Simulation summary

Task: estimate the DFT (r2SCAN) result for Ca$_3$Sc$_4$O$_9$ (space group R3).
Answer: electron band mass 2.19 m_0

Task: estimate the a Pourbaix diagram (r2SCAN, with tabulated energies of ions and oxides) result for Zr3SiO (space group Cmcm) (pH: 7).
Answer: ΔG$_{pbx}$ (pH 7, 1.23 V) 6.71 eV/atom, atomic fraction lost to dissolution or gas evolution at pH 7 and 1.23 V (excluding O and H) 0.00 % and V(O-containing solid products)/V(parent) at pH 7, E = 1.23 V 1.7

Q: What does DFT (r2SCAN) give for BaZn$_4$Ge$_3$ (space group P4/mmm)?
A: The ε$_1$ at 633 nm is 4.7 and the imaginary part of the dielectric function at 633 nm is 22.

Task: estimate the r2SCAN+rVV10 result for CaZnAsI (space group R$\bar{3}$m).
Answer: E$_{hull}$ 20 meV per atom, E$_{coh}$ per atom 3.28 eV/atom, ρ$_{calc}$ 4.70 g/cm³ and ΔE$_f$ with SOC -1.167 eV/atom

Q: What does HSE06 + spin-orbit coupling give for K$_2$PtC$_2$ (space group P$\bar{3}$m1)?
A: The intrinsic σ/τ at 900 K is 0.0092 ×10¹⁸ per Ω m s.

Q: What does DFT (r2SCAN) give for Sr$_3$Ca$_2$Pt$_2$ (space group C2/m)?
A: The calcium electric field gradient (V$_{zz}$) is 1.90 ×10²¹ V/m², the asymmetry parameter of the electric field gradient at Ca is 0.23, the size of the Ca NMR quadrupolar coupling C$_Q$ is 1.87 MHz and the highest ν$_{NQR}$(Ca) is 0.399 MHz.

Q: What does GW (G₀W₀@r2SCAN) give for Rb$_2$NiS$_2$ (space group Immm)?
A: The computed minimum direct energy gap is 2.783 eV.

Task: estimate the DFT (r2SCAN) result for Y$_3$ScAl$_4$ (space group P4/mmm).
Answer: distance between the nearest scandium and aluminum atoms 2.93 Å and distance between the nearest yttrium and aluminum atoms 3.11 Å